Computed values

When HfSiO4 (I41/amd) is measured, the volume is 10.73 Å³/atom (diffraction). According to PET-OMAD-S (machine-learned potential), HfSiO4 (space group I41/amd) has a cell volume per atom of 10.7 Å³/atom.